Task: estimate the r2SCAN+U result for Mg1 O7 V3 [Pnma].
Answer: B/G ratio 1.97, compressional wave velocity 6.05 km s⁻¹, transverse elastic wave velocity v_t 3.33 km s⁻¹, Debye-averaged speed of sound 3.71 km s⁻¹, T_Debye 483 K and minimum phonon thermal conductivity 1.4 W m⁻¹ K⁻¹

Task: estimate the DFT (r2SCAN) result for Ba2CuAu3 [Fmmm] (remark: metallic, and in good metals electrons carry most of the heat).
Answer: B/G ratio 2.49, compressional wave velocity 2.87 km s⁻¹, transverse elastic wave velocity v_t 1.47 km s⁻¹, Debye-averaged speed of sound 1.65 km s⁻¹, T_Debye 162 K and minimum phonon thermal conductivity 0.35 W m⁻¹ K⁻¹

Task: estimate the DFT (r2SCAN) result for β-nickel(II) sulfide (remark: metallic, and in good metals electrons carry most of the heat).
Answer: B/G ratio 1.21, compressional wave velocity 5.48 km s⁻¹, transverse elastic wave velocity v_t 3.44 km s⁻¹, Debye-averaged speed of sound 3.79 km s⁻¹, T_Debye 469 K and minimum phonon thermal conductivity 1.2 W m⁻¹ K⁻¹
As measured, NiS (phase not stated) has a Debye temperature of 287 K (calorimetric, from heat capacity near 40 K, apparently counted per formula unit rather than per atom).

Q: What does DFT (r2SCAN) give for Ir1 Ni3 Zr4 [Pmm2] (remark: metallic, and in good metals electrons carry most of the heat)?
A: The B/G ratio is 4.14, the compressional wave velocity is 4.82 km s⁻¹, the transverse elastic wave velocity v_t is 2.06 km s⁻¹, the Debye-averaged speed of sound is 2.33 km s⁻¹, the T_Debye is 269 K and the minimum phonon thermal conductivity is 0.75 W m⁻¹ K⁻¹.

Q: What does DFT (r2SCAN) give for Ni1 Pt2 Sc3 [P-3m1] (remark: metallic, and in good metals electrons carry most of the heat)?
A: The B/G ratio is 3.15, the compressional wave velocity is 4.56 km s⁻¹, the transverse elastic wave velocity v_t is 2.16 km s⁻¹, the Debye-averaged speed of sound is 2.43 km s⁻¹, the T_Debye is 281 K and the minimum phonon thermal conductivity is 0.74 W m⁻¹ K⁻¹.

Q: What does DFT (r2SCAN) give for Ca4AgGa [P4/mmm] (remark: metallic, and in good metals electrons carry most of the heat)?
A: The B/G ratio is 1.61, the compressional wave velocity is 4.08 km s⁻¹, the transverse elastic wave velocity v_t is 2.38 km s⁻¹, the Debye-averaged speed of sound is 2.64 km s⁻¹, the T_Debye is 251 K and the minimum phonon thermal conductivity is 0.50 W m⁻¹ K⁻¹.

Q: What does DFT (r2SCAN) give for antiperovskite Y3AlC (remark: metallic, and in good metals electrons carry most of the heat)?
A: The B/G ratio is 1.20, the compressional wave velocity is 6.37 km s⁻¹, the transverse elastic wave velocity v_t is 4.00 km s⁻¹, the Debye-averaged speed of sound is 4.40 km s⁻¹, the T_Debye is 459 K and the minimum phonon thermal conductivity is 0.98 W m⁻¹ K⁻¹.

Task: estimate the DFT (r2SCAN) result for Ga1 Sr5 Zn4 [P4/mmm] (remark: metallic, and in good metals electrons carry most of the heat).
Answer: B/G ratio 1.50, compressional wave velocity 3.55 km s⁻¹, transverse elastic wave velocity v_t 2.11 km s⁻¹, Debye-averaged speed of sound 2.34 km s⁻¹, T_Debye 226 K and minimum phonon thermal conductivity 0.46 W m⁻¹ K⁻¹

Task: estimate the DFT (r2SCAN) result for Ca2Nb2O7 [C2/m].
Answer: B/G ratio 3.04, compressional wave velocity 6.10 km s⁻¹, transverse elastic wave velocity v_t 2.92 km s⁻¹, Debye-averaged speed of sound 3.28 km s⁻¹, T_Debye 388 K and minimum phonon thermal conductivity 1.0 W m⁻¹ K⁻¹

Task: estimate the DFT (r2SCAN) result for niobium pentoxide [P1].
Answer: B/G ratio 2.39, compressional wave velocity 7.42 km s⁻¹, transverse elastic wave velocity v_t 3.85 km s⁻¹, Debye-averaged speed of sound 4.31 km s⁻¹, T_Debye 530 K and minimum phonon thermal conductivity 1.4 W m⁻¹ K⁻¹

Task: estimate the DFT (r2SCAN) result for Al7 Ga4 Sr3 [C2/m] (remark: metallic, and in good metals electrons carry most of the heat).
Answer: B/G ratio 1.47, compressional wave velocity 5.15 km s⁻¹, transverse elastic wave velocity v_t 3.07 km s⁻¹, Debye-averaged speed of sound 3.40 km s⁻¹, T_Debye 366 K and minimum phonon thermal conductivity 0.82 W m⁻¹ K⁻¹

Q: What does DFT (r2SCAN) give for orthorhombic neodymium gallate?
A: The B/G ratio is 2.08, the compressional wave velocity is 6.38 km s⁻¹, the transverse elastic wave velocity v_t is 3.46 km s⁻¹, the Debye-averaged speed of sound is 3.86 km s⁻¹, the T_Debye is 508 K and the minimum phonon thermal conductivity is 1.4 W m⁻¹ K⁻¹.
In experiments on it, the Debye temperature is 514.2 K (77 K, from elastic constants, ultrasonic elastic constants).

Q: What does DFT (r2SCAN) give for Cu2 Ga1 Sc8 [C2/m] (remark: metallic, and in good metals electrons carry most of the heat)?
A: The B/G ratio is 2.04, the compressional wave velocity is 5.26 km s⁻¹, the transverse elastic wave velocity v_t is 2.86 km s⁻¹, the Debye-averaged speed of sound is 3.20 km s⁻¹, the T_Debye is 345 K and the minimum phonon thermal conductivity is 0.80 W m⁻¹ K⁻¹.

Task: estimate the DFT (r2SCAN) result for Au5 In2 Pd1 [Pbam] (remark: metallic, and in good metals electrons carry most of the heat).
Answer: B/G ratio 7.67, compressional wave velocity 3.22 km s⁻¹, transverse elastic wave velocity v_t 1.07 km s⁻¹, Debye-averaged speed of sound 1.22 km s⁻¹, T_Debye 139 K and minimum phonon thermal conductivity 0.44 W m⁻¹ K⁻¹

Q: What does DFT (r2SCAN) give for Ag1 Au1 Hf1 Zn1 [F-43m] (remark: metallic, and in good metals electrons carry most of the heat)?
A: The B/G ratio is 5.86, the compressional wave velocity is 3.64 km s⁻¹, the transverse elastic wave velocity v_t is 1.36 km s⁻¹, the Debye-averaged speed of sound is 1.54 km s⁻¹, the T_Debye is 177 K and the minimum phonon thermal conductivity is 0.53 W m⁻¹ K⁻¹.

Task: estimate the DFT (r2SCAN) result for Y3Cu2Si4 [C2/m] (remark: metallic, and in good metals electrons carry most of the heat).
Answer: B/G ratio 1.43, compressional wave velocity 6.36 km s⁻¹, transverse elastic wave velocity v_t 3.82 km s⁻¹, Debye-averaged speed of sound 4.23 km s⁻¹, T_Debye 474 K and minimum phonon thermal conductivity 1.1 W m⁻¹ K⁻¹

Task: estimate the DFT (r2SCAN) result for TaFe4Ir [F-43m] (remark: metallic, and in good metals electrons carry most of the heat).
Answer: B/G ratio 2.22, compressional wave velocity 5.10 km s⁻¹, transverse elastic wave velocity v_t 2.70 km s⁻¹, Debye-averaged speed of sound 3.02 km s⁻¹, T_Debye 384 K and minimum phonon thermal conductivity 1.1 W m⁻¹ K⁻¹

Task: estimate the DFT (r2SCAN) result for RhPdGaAl [P4mm] (remark: metallic, and in good metals electrons carry most of the heat).
Answer: B/G ratio 3.09, compressional wave velocity 5.39 km s⁻¹, transverse elastic wave velocity v_t 2.56 km s⁻¹, Debye-averaged speed of sound 2.88 km s⁻¹, T_Debye 357 K and minimum phonon thermal conductivity 1.0 W m⁻¹ K⁻¹

Q: What does DFT (r2SCAN) give for Ba2CuOsO6 [I4/mmm]?
A: The B/G ratio is 2.41, the compressional wave velocity is 4.94 km s⁻¹, the transverse elastic wave velocity v_t is 2.56 km s⁻¹, the Debye-averaged speed of sound is 2.86 km s⁻¹, the T_Debye is 359 K and the minimum phonon thermal conductivity is 1.0 W m⁻¹ K⁻¹.

Q: What does DFT (r2SCAN) give for Al1 P3 [R-3m] (remark: metallic, and in good metals electrons carry most of the heat)?
A: The B/G ratio is 1.80, the compressional wave velocity is 6.68 km s⁻¹, the transverse elastic wave velocity v_t is 3.78 km s⁻¹, the Debye-averaged speed of sound is 4.20 km s⁻¹, the T_Debye is 485 K and the minimum phonon thermal conductivity is 1.2 W m⁻¹ K⁻¹.

Q: What does r2SCAN+rVV10 give for Mo2 Nb1 S2 Se4 [R3m] (remark: metallic, and in good metals electrons carry most of the heat)?
A: The B/G ratio is 1.68, the compressional wave velocity is 3.92 km s⁻¹, the transverse elastic wave velocity v_t is 2.26 km s⁻¹, the Debye-averaged speed of sound is 2.51 km s⁻¹, the T_Debye is 273 K and the minimum phonon thermal conductivity is 0.63 W m⁻¹ K⁻¹.

Task: estimate the r2SCAN+rVV10 result for As1 Bi1 Ga2 [R3m] (remark: metallic, and in good metals electrons carry most of the heat).
Answer: B/G ratio 1.80, compressional wave velocity 3.84 km s⁻¹, transverse elastic wave velocity v_t 2.17 km s⁻¹, Debye-averaged speed of sound 2.42 km s⁻¹, T_Debye 240 K and minimum phonon thermal conductivity 0.51 W m⁻¹ K⁻¹

Task: estimate the DFT (r2SCAN) result for Ru6 Ta1 Zr5 [Immm] (remark: metallic, and in good metals electrons carry most of the heat).
Answer: B/G ratio 2.35, compressional wave velocity 5.61 km s⁻¹, transverse elastic wave velocity v_t 2.92 km s⁻¹, Debye-averaged speed of sound 3.27 km s⁻¹, T_Debye 379 K and minimum phonon thermal conductivity 0.96 W m⁻¹ K⁻¹

Q: What does DFT (r2SCAN) give for Ag4 Sc5 Zn1 [P4/mmm] (remark: metallic, and in good metals electrons carry most of the heat)?
A: The B/G ratio is 2.35, the compressional wave velocity is 4.74 km s⁻¹, the transverse elastic wave velocity v_t is 2.47 km s⁻¹, the Debye-averaged speed of sound is 2.77 km s⁻¹, the T_Debye is 305 K and the minimum phonon thermal conductivity is 0.74 W m⁻¹ K⁻¹.